Simulation summary

In the lab, CaRh2 (Fd-3m) shows a superconducting temperature of 6.4 K (C15). We ran isotropic Eliashberg theory in PBEsol on CaRh2 in Fd-3m and found that its superconducting temperature by isotropic Eliashberg theory is 16.2 K.
When the calcium lanthanum beryllium silicide CaLaBe2Si2 in P-3m1 is calculated with isotropic Eliashberg theory in PBEsol, the superconducting temperature by isotropic Eliashberg theory is 0.2 K.
When the zirconium germanide ZrGe3 in Cmcm is calculated with isotropic Eliashberg theory in PBEsol, the superconducting temperature by isotropic Eliashberg theory is 0.2 K.
We ran isotropic Eliashberg theory in PBEsol on Ti3O in P-31m and found that its superconducting temperature by isotropic Eliashberg theory is 1.3 K.
When Mg2Ir3Ge in Cmmm is calculated with isotropic Eliashberg theory in PBEsol, the superconducting temperature by isotropic Eliashberg theory is 0.0 K.
We ran isotropic Eliashberg theory in PBEsol on Nb2W intermetallic in Cmme and found that its superconducting temperature by isotropic Eliashberg theory is 6.7 K.
When ThSi2-type YSi2 in I41/amd is calculated with isotropic Eliashberg theory in PBEsol, the superconducting temperature by isotropic Eliashberg theory is 4.8 K.
We ran isotropic Eliashberg theory in r2SCAN on D019 Ti3In in P63/mmc and found that its superconducting temperature by isotropic Eliashberg theory is 0.0 K.
When the potassium rhodium antimonide KRh6Sb4 in P-6m2 is calculated with isotropic Eliashberg theory in PBEsol, the superconducting temperature by isotropic Eliashberg theory is 0.0 K.
When ThIrAl intermetallic in P-62m is calculated with isotropic Eliashberg theory in r2SCAN, the superconducting temperature by isotropic Eliashberg theory is 0.2 K.
When AsLiMoSi in P4/nmm is calculated with isotropic Eliashberg theory in PBEsol, the superconducting temperature by isotropic Eliashberg theory is 0.0 K.
When B2 ScZn in Pm-3m is calculated with isotropic Eliashberg theory in PBEsol, the superconducting temperature by isotropic Eliashberg theory is 0.0 K.
In the lab, ScTc2 (P63/mmc) shows a superconducting temperature of 10.9 K. We ran isotropic Eliashberg theory in PBEsol on ScTc2 intermetallic in Fd-3m and found that its superconducting temperature by isotropic Eliashberg theory is 12.7 K.